DFT results

DFT-r2SCAN predicts that SrAg10Zn2 (Fmmm, #69) has a volume of 18.6 Å³ per atom.
DFT-r2SCAN predicts that Rh2TeO6 (P42/mnm, #136) has a volume of 10.9 Å³ per atom.
PET-MAD-S 1.6 (machine-learned potential) predicts that Zn2GaAl2 (I4/mmm, #139) has a volume of 17.6 Å³ per atom.
Experiment gives Cs2TaCl6 (Fm-3m) a volume of 30.10 Å³/atom (200 K, diffraction). r²SCAN+rVV10 gives Cs2TaCl6 (Fm-3m) a volume of 29.6 Å³ per atom.
DFT-PBEsol gives ZrFe2Sn (Fm-3m, #225) a volume of 14.6 Å³ per atom.
HISS gives LiMgCuSn (F-43m, #216) a volume of 16.7 Å³ per atom.
Experimentally, ThN (Fm-3m) has a volume of 17.07 Å³/atom (diffraction). DFT-r2SCAN predicts that thorium mononitride (P-6m2, #187) has a volume of 17.4 Å³ per atom.
When Cs3ScCl6 (Fm-3m) is measured, the volume is 34.44 Å³/atom (293 K, diffraction). r²SCAN+rVV10 predicts that Cs3ScCl6 (C2/c, #15) has a volume of 32.7 Å³ per atom.
DFT-r2SCAN predicts that Sc2CoAs2 (P63/mmc, #194) has a volume of 17.5 Å³ per atom.
DFT-r2SCAN gives Ni4CuAl3 (P4/mmm, #123) a volume of 11.5 Å³ per atom.
HSEsol gives Pt10GaSn (P-1, #2) a volume of 15.1 Å³ per atom.
As measured, ScCuS2 (P3m1) has a volume of 18.40 Å³/atom (diffraction). DFT-PBEsol predicts that ScCuS2 (R-3m, #166) has a volume of 21.1 Å³ per atom.
r²SCAN+rVV10 predicts that KCu2IBr2 (P21/m, #11) has a volume of 27.2 Å³ per atom.
DFT-r2SCAN predicts that HfFe2 (I4/mmm) has a volume of 15.2 Å³ per atom.
DFT-HSE06 gives LaTa2NbN6 (P21/c, #14) a volume of 12.9 Å³ per atom.
DFT (LDA) predicts that ScInY2N4 (Cm, #8) has a volume of 12.9 Å³ per atom.
When unstrained BiVO4 (Pbcn) is measured, the volume is 13.46 Å³/atom (diffraction). DFT-PBEsol predicts that tetragonal scheelite BVO ((001)-plane biaxial strain: -0.8%) has a volume of 12.5 Å³ per atom.
r²SCAN+U gives Tl3Cu2AlMo4O16 (I-42d, #122) a volume of 15.9 Å³ per atom.
r²SCAN+rVV10 gives Rb2TlRhCl6 (Fm-3m, #225) a volume of 28.6 Å³ per atom.
As measured, TiRu (Pm-3m) has a volume of 14.42 Å³/atom (diffraction). DFT-PBE predicts that B2 TiRu (Pm-3m, #221) has a volume of 14.6 Å³ per atom.
When CsI (Pm-3m) is measured, the volume is 47.62 Å³/atom (diffraction). DFT-PBEsol gives CsCl-type cesium iodide (Pm-3m, #221) a volume of 45.8 Å³ per atom.
PET-OMAD-S (machine-learned potential) predicts that BaP4 (P21/c, #14) (remark: doubtful: it relaxed to a cell whose proportions differ from the given one's by over 8%) has a volume of 26.5 Å³ per atom.
Measurements on ZnS (16-layer polytype, P63mc) at ambient pressure find a volume of 19.78 Å³/atom (diffraction). PET-MAD-S 1.6+D3(BJ) (machine-learned potential) predicts that ZnS (P63mc) (at 2.5 GPa) has a volume of 18.7 Å³ per atom.
In experiments on KSbSe2 (P-1), the volume is 30.48 Å³/atom (diffraction). SCAN predicts that KSbSe2 (P-1, #2) has a volume of 31.1 Å³ per atom.
r²SCANh predicts that magnesium silicon arsenide (Pna21, #33) has a volume of 23.4 Å³ per atom.
r²SCAN+rVV10 predicts that BaCaF (P4/nmm, #129) has a volume of 34.3 Å³ per atom.
When Fe3C (Pnma) is measured, the volume is 9.67 Å³/atom (100 K, diffraction). DFT-r2SCAN gives cementite (Fe3C) (Pnma) a volume of 9.6 Å³ per atom.
DFT-r2SCAN gives LiMnTe2 (I-42d, #122) a volume of 30.5 Å³ per atom.
When BaTiO3 (Amm2) is measured, the volume is 12.87 Å³/atom (diffraction). DFT-HSE06 predicts that BTO (Amm2, #38) has a volume of 12.9 Å³ per atom.
r²SCAN+rVV10 predicts that Ba4ZnBi8 (Pmm2) has a volume of 34.9 Å³ per atom.
vdW-DF-cx gives CMo2 (P-3m1) a volume of 12.4 Å³ per atom.
DFT-r2SCAN predicts that La6PdZn (I4/mmm) has a volume of 31.9 Å³ per atom.